Simulation summary

When S3Zr (space group Cmcm, #63) is calculated with r2SCAN+rVV10 (remark: elastically unstable), the elastic stiffness C44 is 17.5 GPa, the elastic stiffness C55 is 30.1 GPa and the elastic stiffness C66 is -12.4 GPa. We ran r2SCAN on Co5Pt (space group Cmmm, #65) and found that its elastic stiffness C11 is 303 GPa, its elastic stiffness C12 is 160 GPa, its elastic stiffness C13 is 183 GPa, its elastic stiffness C22 is 274 GPa, its elastic stiffness C23 is 161 GPa and its elastic stiffness C33 is 308 GPa. We ran r2SCAN+rVV10 on PTe3Zr3 (space group P2_1/m, #11) and found that its elastic stiffness C46 is 1.8 GPa. We ran r2SCAN on Ti4NbFe5 (space group P4/mmm) and found that its elastic stiffness C11 is 363 GPa, its elastic stiffness C12 is 89.9 GPa, its elastic stiffness C13 is 109 GPa, its elastic stiffness C33 is 331 GPa, its elastic stiffness C44 is 75.5 GPa and its elastic stiffness C66 is 77.7 GPa. When O3-CoNaO2 is calculated with r2SCAN+U, the elastic stiffness C11 is 369 GPa, the elastic stiffness C12 is 87.9 GPa, the elastic stiffness C13 is 74.6 GPa, the elastic stiffness C33 is 249 GPa, the elastic stiffness C44 is 86.2 GPa and the elastic stiffness C14 is 28.0 GPa. We ran r2SCAN on Cu2RhZn4 (space group Cmmm, #65) and found that its elastic stiffness C44 is 35.3 GPa, its elastic stiffness C55 is 54.6 GPa and its elastic stiffness C66 is 77.9 GPa. We ran r2SCAN on Rh3Sb4Sr2 (space group Fmmm, #69) and found that its elastic stiffness C44 is 34.3 GPa, its elastic stiffness C55 is 26.5 GPa and its elastic stiffness C66 is 26.3 GPa. We ran r2SCAN on O8P2SnSr (space group C2/m, #12) and found that its elastic stiffness C44 is 56.0 GPa, its elastic stiffness C55 is 40.9 GPa, its elastic stiffness C66 is 44.3 GPa, its elastic stiffness C15 is -18.2 GPa, its elastic stiffness C25 is -19.1 GPa and its elastic stiffness C35 is -14.8 GPa. When FSe (space group P1, #1) is calculated with r2SCAN+rVV10, the elastic stiffness C24 is -0.8 GPa, the elastic stiffness C25 is -0.9 GPa, the elastic stiffness C26 is 0.7 GPa, the elastic stiffness C34 is 2.0 GPa, the elastic stiffness C35 is 2.6 GPa and the elastic stiffness C36 is 0.1 GPa. When β-Sn (space group I4_1/amd, #141) is calculated with r2SCAN, the elastic stiffness C11 is 81.5 GPa, the elastic stiffness C12 is 48.6 GPa, the elastic stiffness C13 is 33.8 GPa, the elastic stiffness C33 is 91.9 GPa, the elastic stiffness C44 is 26.7 GPa and the elastic stiffness C66 is 30.8 GPa. In experiments on Sn (I41/amd), the C11 is 73.2 GPa (tetragonal, single crystal, 298 K), the C12 is 59.4 GPa (β-Sn (white), 300 K), the C13 is 39.1 GPa, the C33 is 87 GPa (tetragonal, single crystal, 293 K), the C44 is 21.93 GPa (white tin, single crystal, 288 K) and the C66 is 24 GPa (β, single crystal, 301 K, adiabatic). We ran r2SCAN on Pt5Zn (space group C2/m, #12) and found that its elastic stiffness C46 is 13.4 GPa. When MgSe4SnTl2 (space group I-42m, #121) is calculated with r2SCAN+rVV10, the elastic stiffness C11 is 49.6 GPa, the elastic stiffness C12 is 18.3 GPa, the elastic stiffness C13 is 17.8 GPa, the elastic stiffness C33 is 80.9 GPa, the elastic stiffness C44 is 13.8 GPa and the elastic stiffness C66 is 12.4 GPa. We ran r2SCAN on Al8GaRh2 (space group C2/m, #12) and found that its elastic stiffness C46 is -4.5 GPa. We ran r2SCAN on Ba2CuOP (space group P2_1/m, #11) and found that its elastic stiffness C44 is 32.4 GPa, its elastic stiffness C55 is 26.5 GPa, its elastic stiffness C66 is 25.2 GPa, its elastic stiffness C15 is -3.7 GPa, its elastic stiffness C25 is 0.3 GPa and its elastic stiffness C35 is 5.4 GPa. When Pr(HCO2)3 (space group R3m, #160) is calculated with r2SCAN, the elastic stiffness C11 is 131 GPa, the elastic stiffness C12 is 67.2 GPa, the elastic stiffness C13 is 52.3 GPa, the elastic stiffness C33 is 125 GPa, the elastic stiffness C44 is 31.2 GPa and the elastic stiffness C14 is -9.6 GPa. We ran r2SCAN on La3Rh4In2 (space group C2/m) (remark: elastically unstable) and found that its elastic stiffness C11 is 104 GPa, its elastic stiffness C12 is 75.0 GPa, its elastic stiffness C13 is 83.7 GPa, its elastic stiffness C22 is 129 GPa, its elastic stiffness C23 is 75.9 GPa and its elastic stiffness C33 is 120 GPa.